Q: What does r2SCAN give for orthorhombic SrCu<sub>2</sub>O<sub>3</sub> (Cmmm) (uniaxial strain ∥ [001]: -3%)?
A: The length of lattice vector a is 3.939 angstrom, the lattice parameter b is 11.55 angstrom, the c lattice constant is 3.410 angstrom, the density ρ is 5.625 g/cm^3, the mean NN distance is 2.015 angstrom and the shortest Cu–neighbor distance in the first coordination shell is 1.893 angstrom.
In experiments on SrCu2O3 (Cmmm), a = 3.931, b = 11.563, c = 3.493 Å (powder, diffraction, on the paper's own axes).

Q: What does HSE06 give for the Cd<sub>In</sub>–Cd<sub>In</sub> complex in zinc-blende InP (remark: the host may rearrange around Cd_In–Cd_In(+1))?
A: The binding energy ((Cd<sub>In</sub>-Cd<sub>In</sub>)<sup>•</sup> formed from Cd<sub>In</sub>′ + Cd<sub>In</sub>′ + 3 h⁺, isolated defects minus complex) is 0.12 eV.